First-principles data

Formula, Space group, Case, Theory, Remark, Result, measured
CuInTeO6, P42nm, -, r2SCAN meta-GGA, -, main component Vzz of the EFG tensor at Cu 1.04 ×10²¹ V/m²; (Vxx − Vyy)/Vzz at the Cu site 0.27; Cu quadrupolar coupling magnitude 5.51 MHz; maximum copper nuclear quadrupole resonance (NQR) frequency 2.79 MHz; main component Vzz of the EFG tensor at In 5.31 ×10²¹ V/m²; (Vxx − Vyy)/Vzz at the In site 0.42, -
SrMg2Au4, I4/mmm, (112) surface, r2SCAN meta-GGA, -, surface energy γ 0.86 J/m², -
interface of CdMgTe (Cd fraction 0.9375) with InSb grown on In0.75Al0.25Sb(110), -, -, HSE06 with spin–orbit coupling, -, barrier height for holes going from Cd0.9375Mg0.0625Te to InSb -0.814 eV; calculated band gap of Cd0.9375Mg0.0625Te 1.36 eV, -
BaIrGe2, Cmcm, -, r2SCAN meta-GGA, -, main component Vzz of the EFG tensor at Ba -12.7 ×10²¹ V/m²; (Vxx − Vyy)/Vzz at the Ba site 0.66; Ba quadrupolar coupling magnitude 72.5 MHz; maximum barium nuclear quadrupole resonance (NQR) frequency 38.7 MHz; main component Vzz of the EFG tensor at Ge 5.85 ×10²¹ V/m²; (Vxx − Vyy)/Vzz at the Ge site 0.66, -
YRuGa2, Pnma, -, r2SCAN meta-GGA, -, unscreened Drude plasma frequency ħω_p 1.88 eV; minimum unscreened ħω_p over polarizations 1.23 eV; first (lowest) plasmon energy 15.48 eV; fraction of incident sunlight absorbed by an opaque specimen 49 %; T_lum (film thickness 10 nm) 22 %; width of the hyperbolic region 0.00 eV, -
bixbyite In2O3, Ia-3, C on O's site next to Mo on In's site, r2SCAN meta-GGA, a level of C_O–Mo_In may be missing, metastable (5+/4+) level relative to the valence band maximum 0.02 eV; metastable (4+/3+) level relative to the valence band maximum 0.30 eV; metastable (3+/2+) level relative to the valence band maximum 1.35 eV; metastable (2+/1+) level relative to the valence band maximum 0.71 eV, -
Mg3Pt3Al2, P63/mcm, -, SCAN+rVV10, -, electronic density of states near the Fermi level (within about 0.4 eV) 0.353 states/eV per atom, -
Ca2Os2I, P63/mmc, -, r2SCAN+rVV10, -, Ca 3d projected DOS at the Fermi level (states/eV per Ca atom) 0.11; Os 5d projected DOS at the Fermi level (states/eV per Os atom) 0.34; I 5p projected DOS at the Fermi level (states/eV per I atom) 0.005, -
Li3Ba2MgBi4, P-4m2, -, r2SCAN+rVV10, -, N(EF) with SOC 0.09 per eV per atom, -
K4ReO4, C2/m, -, HSE06 hybrid DFT, -, calculated direct band gap 1.66 eV, -
LaMg2GeSi, I4mm, -, r2SCAN meta-GGA, -, density of electronic states at εF 0.44 per eV per atom, -
Ag2Cr2GeS6, C2/m, -, r2SCAN meta-GGA, -, minimum silver–sulfur bond distance d_min 2.36 angstrom; minimum chromium–sulfur bond distance d_min 2.38 angstrom; minimum germanium–sulfur bond distance d_min 2.39 angstrom, -
BaCaTe4, P4/nbm, p-type conduction, r2SCAN with spin–orbit coupling, "The undoped crystal's own electrons and holes change the coefficient by 10 μV/K or more up to 10¹⁹ per cm³ at 600 K and up to 10¹⁹ at 900 K, and the second set's often at heavier doping and lower temperature too. Those values, of which some even have their sign reversed, hang on the gap, and on giving electrons and holes the same relaxation time. r2SCAN usually makes a gap too narrow. HSE06 gives these bands a gap of 0.80 eV", "S (900 K, doping 1e+18 cm⁻³) -5 μV K⁻¹; S (900 K, doping 1e+19 cm⁻³) 130 μV K⁻¹; S (900 K, doping 1e+20 cm⁻³) 168 μV K⁻¹", -
ZrAuNi4, F-43m, -, SevenNet-0 (machine-learned potential), -, heat of formation -0.41 eV per atom, -
W3Mo3Al2, R32, -, r2SCAN meta-GGA, -, ab-plane electron-phonon resistivity at 300 K 25.76 μΩ cm; phonon contribution to the c-axis resistivity at 300 K 25.60 μΩ cm; electron-phonon coupling strength λ 0.415; 300 K electron mean free path 5.596 nm, -
olivine-type MgAl2S4, -, "(010) surface plane, top layer a half layer of AlS2, then MgAlS2", r2SCAN meta-GGA, -, outward relaxation of surface Al atoms relative to the slab center -0.44 angstrom, -
Ba2MoO5, P1, -, r2SCAN meta-GGA, -, valence-band separation Ev1 − Ev2 0.00 eV, -
CdInSbTe, R3m, -, r2SCAN+rVV10 and r2SCAN, -, "maximum squared thickness-shear coupling factor 0.0 %; max. e31,f (clamped film) 0.03 C m⁻²; largest piezoelectric energy harvesting (PEH) figure of merit 0 GPa", -
La2Mg16Zn, R3m, -, r2SCAN meta-GGA, -, cell volume per atom 24.2 Å^3/atom, -
Ag2CdSnSe2S2, Fmm2, -, r2SCAN+rVV10 shifted to the HSE06 gap, -, refractive index for 589 nm light polarised parallel to the a-axis 2.67; refractive index nb at 589 nm 2.81; refractive index along the c axis at 589 nm 2.96, -
Sc4NbRu5, P4/mmm, -, r2SCAN meta-GGA, -, interband contribution to ε2 at 0.5 eV 38; interband contribution to ε2 at 0.75 eV 18; interband contribution to ε2 at 1 eV 11; interband contribution to ε2 at 1.25 eV 13; interband contribution to ε2 at 1.5 eV 19; interband contribution to ε2 at 2 eV 16, -
LaCo12, I4/mmm, -, r2SCAN meta-GGA, -, volumetric mass density 8.660 g cm⁻³; mean NN distance 2.387 angstrom; a 8.382 angstrom; length of lattice vector c 4.618 angstrom; mean first-shell distance ⟨R⟩ for the Co site 2.532 angstrom, -
CuSi2P3, Imm2, -, r2SCAN meta-GGA, -, "abs. cross section per particle volume (small sphere in water, 400–700 nm) 2.9 μm²/μm³; abs. cross section per particle volume (small sphere in water, 700–1350 nm) 0.45 μm²/μm³", -
Ba2AlTaS6, R-3m, -, r2SCAN meta-GGA, -, valence-band hole effective mass within the ab plane 0.56 m0; hole effective mass along c 1.2 m0, -
Na3CeSb2Te6, C2/m, -, r2SCAN+rVV10, -, energy above the convex hull 8 meV atom⁻¹; cohesive energy per atom 3.23 eV per atom; volumetric mass density 5.27 g cm⁻³; E_form (SOC) -0.855 eV per atom, -
FeO, Immm, "(010) surface, on: cation", r2SCAN+U, -, ΔE_ads(NH3) at a metal/metalloid cation site -1.36 eV, -
CdZn3Te4, Cm, "(010) surface plane, 8.7 Å film", HISS+SOC, -, calculated minimum direct energy gap 2.677 eV, -
CuPtF6, P-1, -, r2SCAN meta-GGA, -, Bader volume averaged over Cu sites 8.6 Å³; Bader volume averaged over Pt sites 12.2 Å³; Bader volume averaged over F sites 12.7 Å³, -
HfVFe, Imma, -, r2SCAN meta-GGA, -, main component Vzz of the EFG tensor at Hf 5.95 ×10²¹ V/m²; (Vxx − Vyy)/Vzz at the Hf site 0.05; Hf quadrupolar coupling magnitude 485 MHz; maximum hafnium nuclear quadrupole resonance (NQR) frequency 104 MHz; main component Vzz of the EFG tensor at V -1.15 ×10²¹ V/m²; (Vxx − Vyy)/Vzz at the V site 0.12, -
CuCoMnO4, P4122, -, r2SCAN+U shifted to the HSE06 gap, -, n(E ⊥ c) at 589 nm 1.97; refractive index along the c axis at 589 nm 1.73, -
tetragonal zircon BiVO4, -, -, r2SCAN meta-GGA, -, "κL along a at 300 K (BTE, r2SCAN) 1.57 W/mK; lattice thermal conductivity along the b axis at 300 K (BTE, r2SCAN) 1.57 W/mK; phonon thermal conductivity along the c axis at 300 K from r2SCAN Boltzmann transport calculations 2.48 W/mK; phonon MFP at 50% of cumulative κL at 300 K from the Boltzmann transport equation with r2SCAN 3.9 nm; r2SCAN-BTE orientationally averaged lattice thermal conductivity at 300 K in the isotopically pure limit 1.88 W/mK; four-phonon scattering rate of heat-carrying phonons normalized to their total rate at 300 K (Boltzmann equation, r2SCAN functional) 19.0 %", "BiVO4 (C2/c): thermal conductivity 1.74 W/(m K) (polycrystal, 96% dense, 295 K, laser flash diffusivity with DSC heat capacity)"
Hf2TiNiCu2Al3, Amm2, -, r2SCAN meta-GGA, -, interband contribution to ε2 at 3 eV 14; interband contribution to ε2 at 5 eV 9.5, -